First-principles data

| Formula | Symmetry | System | Method | Remark | Result | experiment |
|---|---|---|---|---|---|---|
| H3B3O3 | R3 | - | r2SCAN+rVV10 | - | lattice energy UL 37.2 kJ mol⁻¹ | - |
| NiCoGeO4 | Imma | - | r2SCAN+U | - | density 5.85 g cm⁻³ | - |
| Nb6CuGe | Pm-3 | - | PBEsol with the coupling to phonons | - | Sommerfeld constant γ 90.80 mJ/(mol K²) | - |
| double perovskite La2MgSnO6 | - | - | r²SCAN | - | density 6.61 g cm⁻³; energy relative to the most stable decomposition products -13 meV per atom; atomization energy per atom 6.06 eV atom⁻¹ | - |
| D022 NbAl3 | I4/mmm | - | r²SCAN | doubtful | electron-phonon resistivity at 300 K 21.8 μΩ cm | - |
| tetragonal GeO2 | - | ε_biax = +4.5% in the (100) plane, all other strains zero | r²SCAN | - | calculated minimum direct energy gap 0.965 eV | unstrained GeO2 (rutile, P42/mnm): optical gap = 5.35 eV (direct-allowed transition) |
| CaAlF5 | Pnma | - | a learned potential, harmonic, on a structure that the potential relaxed and DFT didn't | - | wavenumber of the lowest-lying q = 0 optical phonon computed with an ML potential (negative for an unstable mode) 45 cm-1; MLIP highest zone-center phonon frequency without the non-analytical correction 722 cm-1; lowest cell-doubling zone-boundary phonon frequency (MLIP, imaginary modes shown as negative) 41 cm-1; largest imaginary phonon frequency from a machine-learning potential (given as negative, 0 if none) 0 cm-1; upper limit of the phonon spectrum predicted by an ML potential 813 cm-1; average phonon frequency from a machine-learning interatomic potential 331 cm-1 | - |
| rock salt ScSb | Fm-3m | at 6 gigapascals | LDA | - | average volume per atom 22.1 Å3/atom | ScSb (Fm-3m) at ambient pressure: volume = 25.05 Å³/atom (diffraction) |
| ordered Hf0.5Zr0.5O2 | P-4m2 | - | r²SCAN | - | density 8.25 g cm⁻³; energy relative to the most stable decomposition products 38 meV per atom; atomization energy per atom 7.64 eV atom⁻¹ | - |
| KZnSb | P-6m2 | - | WC | - | directionally averaged hole effective mass (harmonic mean) 0.116 mₑ | - |
| CoI2 | I-4 | - | r2SCAN+U | - | enthalpy of formation -0.31 eV atom⁻¹ | CoI2 (P-3m1): formation enthalpy = -88.7 kJ/mol, or -0.306 eV/atom (298 K) |
| LiPd | P-6m2 | - | r²SCAN | - | enthalpy of formation -0.41 eV atom⁻¹ | - |